First-principles data

YScCu2Ge2 [P3m1, trigonal]
functional: GGA-PBEsol
lowest optical phonon at the zone centre (negative if imaginary): 90.98 cm⁻¹

BiAsN [Cm, monoclinic]
functional: r²SCAN+rVV10 and r²SCAN
strongest infrared line: 175 cm-1
strongest infrared line's intensity: 20.6 km/mol
total infrared intensity: 53.6 km/mol
highest polar longitudinal frequency: 2385 cm-1

Na2AgBiS4 [P2, monoclinic]
functional: r²SCAN
density: 4.668 g/cm³
mean distance to the nearest neighbour: 2.595 Å
lattice constant a: 6.761 Å
lattice constant b: 8.021 Å
lattice constant c: 6.883 Å
β of the conventional cell: 110.6 °

Hf4GeSn3 [P-43m]
functional: AM05
theoretical band gap: 0.00 eV

MgCu2SiS4 [Pmn21], +0.5% biaxial strain in the (001) plane
functional: r²SCAN
lowest optical phonon at the zone centre (negative if imaginary): 61.46 cm⁻¹
mean electronic relative permittivity: 6.005
long-wavelength refractive index (mean over directions): 2.450

LaRuIn [C2/m, monoclinic]
functional: r²SCAN
electrons per atom (filled shells, La 5d): 2.2
band centre from the Fermi level (filled shells, La 5d): -2.15 eV
electrons per atom (filled shells, La 4f): 0.3
band centre from the Fermi level (filled shells, La 4f): -1.42 eV
electrons per atom (filled shells, Ru 4d): 7.4
band centre from the Fermi level (filled shells, Ru 4d): -1.89 eV

AlB2-type MgB2 [P6/mmm, hexagonal]
functional: HSE06 + spin-orbit coupling
undoped carriers of each sign (300 K): 7.9e+21 per cm³
undoped carriers of each sign (600 K): 7.9e+21 per cm³
undoped carriers of each sign (900 K): 7.9e+21 per cm³

NiReAsO7 [P-3, trigonal]
functional: r²SCAN+U+rVV10
bulk modulus: 71 GPa

Hf2NiRuSb2 [I-42d, tetragonal]
functional: r²SCAN
electron Frohlich coupling: 0.297
electron polaron binding: 9.2 meV
electron polaron mass: 0.71 m_e
hole Frohlich coupling: 0.258
hole polaron binding: 8.0 meV
hole polaron mass: 0.53 m_e

alpha-Ga2O3
functional: vdW-DF3-opt2
mean electron mass: 0.22 m_e
expt.: Ga2O3 (alpha (corundum, rhombohedral), R-3c): electron mass 0.297 m_e (film, in the basal plane, infrared ellipsometry)

Sn5Se7 [C2/m, monoclinic]
functional: r²SCAN+rVV10
rms displacement along one axis at 0 K (Sn): 0.046 Å
rms displacement along one axis at 0 K (Se): 0.048 Å

Ca2PdZn4Ge3 [P-4m2, tetragonal]
functional: r²SCAN
states at the Fermi level: 0.29 per eV per atom

IrInGa2 [Cmcm, orthorhombic]
functional: r²SCAN
nearest neighbours (Ir–Ga): 2.61 Å
nearest neighbours (Ir–In): 2.65 Å

CaMg4Pd2 [P4_2/mnm, tetragonal]
functional: r²SCAN
plasma frequency: 5.53 eV
rms Fermi velocity: 7.66 ×10⁵ m/s
resistivity times mean free path: 13.2 ×10⁻¹⁶ Ω m²
lowest plasma frequency: 5.25 eV
highest plasma frequency: 6.06 eV
resistivity times mean free path along best axis: 11.2 ×10⁻¹⁶ Ω m²

K3Sc2SbTe6 [C2/m]
functional: r²SCAN+rVV10
electrons per atom (filled shells, K 3p): 6.0
band centre from the valence band top (filled shells, K 3p): -14.03 eV
electrons per atom (filled shells, Sc 3d): 1.6
band centre from the valence band top (filled shells, Sc 3d): -1.85 eV
electrons per atom (filled shells, Sb 5s): 1.9
band centre from the valence band top (filled shells, Sb 5s): -8.36 eV

Sc3CoAs2 [Pnma, orthorhombic]
functional: PBEsol+DMFT at 600 K with a fixed double counting
magnetic ions' share of the states at the poorer edge of the gap by DMFT, taken as 0 if there is no gap or a wide band sets it: 0.00 %

(100)-oriented Fe2Ir surface [C2/m, monoclinic], 4.2-Å-thick slab
functional: BEEF-vdW
remark: doubtful: it includes the strain energy of another functional's geometry
surface energy: 2.61 J/m2

C10H16N2O7 [P1, triclinic], H monovacancy, 1a site (0.67, 0.71, 0.48), in equilibrium with the host's decomposition products
functional: r²SCAN+rVV10 with HSE06 band edges
remark: further charges may be stable
formation energy with Fermi level at valence band top (charge +1): 0.60 eV
formation energy with Fermi level at valence band top (charge 0): 2.12 eV
formation energy with Fermi level at valence band top (charge -1): 3.48 eV

As2S5 [Fdd2, orthorhombic]
functional: r²SCAN+rVV10
bulk over shear modulus: 1.57
longitudinal sound speed: 2.76 km/s
transverse sound speed: 1.62 km/s
mean sound speed: 1.80 km/s
Debye temperature: 177 K
minimum lattice thermal conductivity: 0.37 W/(m K)
expt.: As2S5 (amorphous): longitudinal speed of sound 2.22 km/s

Ca3Fe2Re2O12 [P1, triclinic]
functional: r²SCAN+U
nearest neighbours (Re–O): 1.81 Å
nearest neighbours (Fe–O): 2.00 Å
nearest neighbours (Ca–O): 2.31 Å

HfZr2Ni4As4 [Pm, monoclinic]
functional: r²SCAN
states at the Fermi level per eV per atom of its element (Hf 5d): 0.24
states at the Fermi level per eV per atom of its element (Zr 4d): 0.29
states at the Fermi level per eV per atom of its element (Ni 3d): 0.20
states at the Fermi level per eV per atom of its element (As 4s): 0.006
states at the Fermi level per eV per atom of its element (As 4p): 0.076

InGaO3 II, 300 K
functional: r²SCAN
lattice thermal conductivity: 23 W/(m K)
isotopically pure lattice thermal conductivity: 23 W/(m K)
lattice thermal conductivity in 100 nm grains: 11 W/(m K)
lattice thermal diffusivity: 8.4 mm²/s
isochoric heat capacity: 2.77 MJ/(m³ K)
heat capacity weighted anharmonic linewidth percent of frequency: 1.6

LiAgMnI4 [I-4]
functional: r²SCAN+U+rVV10
energy above hull: 33 meV/atom
density: 4.52 g/cm³
formation energy with spin-orbit coupling: -0.781 eV/atom

L12 Zr3Al
functional: vdW-DF3-opt2
isotropic shear modulus: 57.2 GPa
isotropic Young's modulus: 145 GPa
isotropic Poisson's ratio: 0.268
elastic constant C11: 153 GPa
elastic constant C12: 79.9 GPa
elastic constant C13: 79.9 GPa
expt.: Young's modulus 135 GPa (L1_2)